DFT results

When LaSiP3 (space group No. 33) is calculated with DFT (r2SCAN), the electron effective mass along the a axis is 0.40 mₑ, the c-axis electron effective mass is 0.77 mₑ and the conduction-band effective mass along b is 6.7 mₑ.

When BiYRb2O4 (space group No. 10) is calculated with r2SCAN shifted to the HSE06 gap, the direct optical absorption onset E_onset at 1 μm⁻¹ is 3.45 eV, the calculated absorption onset energy minus bandgap is 0.58 eV, the direct optical absorption onset E_onset at 10 μm⁻¹ is 4.38 eV, the direct-transition absorption coefficient α(589 nm) is 0.00 per μm and the photovoltaic efficiency limit of a 0.5 μm film from direct optical transitions is 1.1 %.

We ran hybrid DFT (HSE06) on Li5NaO6 (space group No. 155) and found that its calculated smallest valence-to-conduction band gap at the same k-point is 4.403 eV.

We ran DFT (r2SCAN) on RhYSi (space group No. 62) and found that its resistivity at room temperature with current parallel to a is 78 μΩ·cm, its ρb(300 K) is 36 μΩ·cm and its c-axis resistivity at room temperature is 57 μΩ·cm.

We ran DFT (r2SCAN) on W5Mo4Cr (space group P4/mmm) (remark: metallic, and in good metals electrons carry most of the heat) and found that its bulk modulus divided by modulus of rigidity is 2.11, its compressional wave velocity is 5.75 km s⁻¹, its S-wave velocity VS is 3.10 km s⁻¹, its mean acoustic wave velocity is 3.46 km s⁻¹, its Debye characteristic temperature is 414 K and its lower limit of lattice thermal conductivity is 1.1 W m⁻¹ K⁻¹.

Experimentally, SrN2 (I4/mmm) has a bulk modulus of 78 GPa (298 K, synchrotron powder XRD in a diamond-anvil cell). When SrN2 (strontium diazenide) (space group No. 15) is calculated with DFT (r2SCAN), the incompressibility is 67 GPa.

We ran r2SCAN+U+rVV10 on Ni3BrCl7 (space group No. 8) and found that its heat of formation is -0.7 eV atom⁻¹.

We ran r2SCAN+rVV10 on amorphous Si46Ge32Al22 oxide (remark: a learned potential made the glass) and found that its density is 2.790 g/cm³, its E-modulus is 62.240 GPa, its cation coordination number (mean) is 4.062, its average distance between bonded atoms is 1.693 Å and its formation energy is -2.567 eV atom⁻¹.

We ran DFT (r2SCAN) on Al2Eu3Ge4 (space group No. 12) and found that its elastic stiffness C44 is 35.2 GPa, its elastic stiffness C55 is 32.7 GPa, its elastic stiffness C66 is 57.7 GPa, its elastic stiffness C15 is 0.9 GPa, its elastic stiffness C25 is -3.8 GPa and its elastic stiffness C35 is -6.2 GPa.

When ZrSrN2 (space group No. 166) is calculated with DFT (r2SCAN), the Fröhlich polaron constant α of conduction electrons is 0.875, the binding energy of the electron polaron is 57 meV, the electron polaron effective mass is 0.34 mₑ, the αh is 1.13, the binding energy E_pol of a hole polaron is 73 meV and the hole polaron effective mass is 0.67 mₑ.

We ran DFT (PBEsol) on PtSnS4 (space group No. 115) and found that its volume is 22 Å3/atom.

When rhombohedral MgCN2(01-12) with a cubic MgTe2(100) overlayer is calculated with r2SCAN+rVV10, the interface separation energy is 0.422 J m-2, the shortest interatomic distance across the interface is 2.25 Å and the interface dipole potential is 1.14 eV.

We ran DFT (r2SCAN) on A15 AuZr3 and found that its Drude plasma frequency is 3.67 eV, its square root of the mean-square Fermi velocity is 3.37 ×10⁵ m/s and its interconnect figure of merit ρλ is 14.0 ×10⁻¹⁶ Ω m².

We ran DFT (PBEsol) on GaTi3C (space group No. 63) and found that its heat of formation is -0.7 eV atom⁻¹.

We ran r2SCAN+rVV10 on La4GaSe2S (space group P2/m) and found that its average net Bader charge per La atom is 1.54 e, its average net Bader charge per Ga atom is -1.76 e, its average net Bader charge per Se atom is -1.44 e and its average net Bader charge per S atom is -1.52 e.

We ran r2SCAN with HSE06 band edges on C substituting for O in BaSi4O9 (space group No. 188) (site 6k at 0.4 0.26 0.25) (remark: further charges may be stable) and found that its ZPL energy for electron capture by the 0 charge state is 3.19 eV, its relaxation energy for electron capture in charge state 0 is 1.33 eV, its avg. phonon energy (e⁻ capture at q = 0) is 74 meV, its lower-bound Huang-Rhys factor for capture of an electron by the defect with charge 0 is 18.1 and its PL band maximum ħω_max for radiative capture of a CBM electron in charge state 0 is 1.86 eV.

When a (0001)-oriented Cd4CaO5 surface (space group No. 187) is calculated with r2SCAN+rVV10, the surface electron affinity χ from a semilocal functional is 4.76 eV and the surface ionisation potential from a semi-local functional is 5.12 eV.

We ran r2SCAN + SOC on electrons as charge carriers in ScBa2O3F (space group No. 107) and found that its absolute Seebeck coefficient S(T = 900 K) at doping level N = 1e+18 cm⁻³ is -566 μV/K, its absolute Seebeck coefficient S(T = 900 K) at doping level N = 1e+19 cm⁻³ is -369 μV/K, its absolute Seebeck coefficient S(T = 900 K) at doping level N = 1e+20 cm⁻³ is -183 μV/K and its absolute Seebeck coefficient S(T = 900 K) at doping level N = 1e+21 cm⁻³ is -81 μV/K.

We ran hybrid DFT (HSE06) on AlScY2N4 (space group No. 12) (+2% uniaxial strain along [010], other dimensions held) and found that its calculated band gap is 1.3 eV.

When Ti substituting for Si in non-crystalline Si40N40O20 (at.%) is calculated with hybrid DFT (HSE06) (remark: this method missed its lab check in oxides; a learned potential made the glass), the standard deviation over sites of the vertical charge transition level above the VBM, charge 0 to -1 is 0.47 eV, the standard deviation over sites of the vertical charge transition level above the VBM, charge -1 to 0 is 0.58 eV and the standard deviation over sites of the vertical charge transition level above the VBM, charge -2 to -1 is 0.61 eV.

We ran DFT (r2SCAN) on ZnCo2Ti3 (space group No. 123) (remark: metallic, and in good metals electrons carry most of the heat) and found that its bulk modulus divided by modulus of rigidity is 1.87, its compressional wave velocity is 6.22 km s⁻¹, its S-wave velocity VS is 3.48 km s⁻¹, its mean acoustic wave velocity is 3.87 km s⁻¹, its Debye characteristic temperature is 478 K and its lower limit of lattice thermal conductivity is 1.3 W m⁻¹ K⁻¹.

We ran DFT (r2SCAN) on a (0 1 0)-oriented Al3GaN2P2 surface (space group No. 8) (3.5 Å film) and found that its conduction band minimum below the vacuum level is 3.0 eV.

We ran hybrid DFT (HSE06) on Ag substituting for In (next to 11 Au and 1 In) in In3Au8 (space group No. 12) (1 in 9) and found that its DOS within ~0.4 eV of EF is 0.234 states/eV per atom.

We ran DFT (r2SCAN) on ReWScBa4O12 (space group No. 160) and found that its calculated band gap is 2.3 eV.

We ran DFT (PBEsol) on Al3AgPr (space group No. 107) (+0.75% biaxial strain in the (100) plane) and found that its calculated band gap is 0.0 eV.

When ScLi3I6 (space group No. 5) is calculated with r2SCAN+rVV10, the average net Bader charge per Li atom is 0.91 e, the average net Bader charge per Sc atom is 1.82 e and the average net Bader charge per I atom is -0.76 e.

When In3MgSc5 (space group No. 193) is calculated with DFT (PBEsol), the shear modulus is 45 GPa and the E-modulus is 112 GPa.

When RuYRa2O6 (space group No. 225) is calculated with hybrid DFT (HSE06), the calculated band gap is 2.2 eV.

When a neutral S vacancy (site 2 of 2) in Cd3S2Te (space group P63mc) (48-atom cell, from the pure elements) is calculated with MS1 (remark: doubtful: it includes the strain energy of another functional's geometry), the defect formation energy is 2.7 eV.

We ran r2SCAN+D3(BJ) on neutral antisite Mo on the Te sublattice (site 3 of 3) in MoW3S5Te3 (space group No. 8) (24-atom cell) and found that its M_tot per cell is 2 μB and its highest spin magnetic moment among all atomic sites is 1.806 μB.

When AlIn3As4 (space group No. 215) is calculated with r2SCAN + SOC (remark: The undoped crystal's own electrons and holes change the coefficient by 10 μV/K or more up to 10¹⁸ per cm³ at 900 K, and the second set's often at heavier doping and lower temperature too. Those values hang on the gap, and on giving electrons and holes the same relaxation time. r2SCAN usually makes a gap too narrow. HSE06 gives these bands a gap of 0.93 eV), the intrinsic conductivity normalised by the relaxation time τ at 600 K is 0.0062 ×10¹⁸ per Ω m s and the intrinsic conductivity normalised by the relaxation time τ at 900 K is 0.095 ×10¹⁸ per Ω m s.

When Zn3AuCu (space group No. 11) is calculated with DFT (r2SCAN), the Cu 3d contribution to N(EF) in states per eV per Cu atom is 0.060, the Au 5d contribution to N(EF) in states per eV per Au atom is 0.048 and the Zn 3d contribution to N(EF) in states per eV per Zn atom is 0.005.